crystal & space group & theory & result & experiment \\
\hline
KVWBr6 & P312 & r2SCAN+U & computed direct band gap 3.07 eV & - \\
Pb2CdF6 & Immm & PBE0 & computed direct band gap 6.22 eV; crystallographic density Dx 7.37 g/cm^3; E_hull (compound itself excluded from the hull) 13 meV per atom & - \\
CsMnF3 & P63/mmc & r2SCAN+U & computed direct band gap 4.29 eV & - \\
2H-WSeS & - & DFT-HSE06 & computed direct band gap 2.10 eV & WSeS (alloy, P63/mmc): optical gap = 1.77 eV (1 layer, micro-photoluminescence peak) \\
RbY2CuS4 & Cmcm & DFT-HSE06 & computed direct band gap 2.12 eV & - \\
LiGdW2O8 & P-1 & r2SCAN+U & computed direct band gap 4.22 eV & - \\
CsBaCuC4 & R3m & DFT-HSE06 & computed direct band gap 4.20 eV & - \\
Cs6KAgO2 & P-6m2 & DFT-HSE06 & computed direct band gap 0.67 eV & - \\
BiHfO3Br & C2/m & r2SCANh & computed direct band gap 4.17 eV; crystallographic density Dx 7.82 g/cm^3; E_hull (compound itself excluded from the hull) 68 meV per atom & - \\
CaTi(BO3)2 & R-3 & DFT-HSE06 & computed direct band gap 4.91 eV & - \\
Li2MnOSe & P4/mmm & r2SCAN+rVV10 & computed direct band gap 1.60 eV & - \\
CuPtO2 & Pmna & DFT-r2SCAN & computed direct band gap 1.00 eV & - \\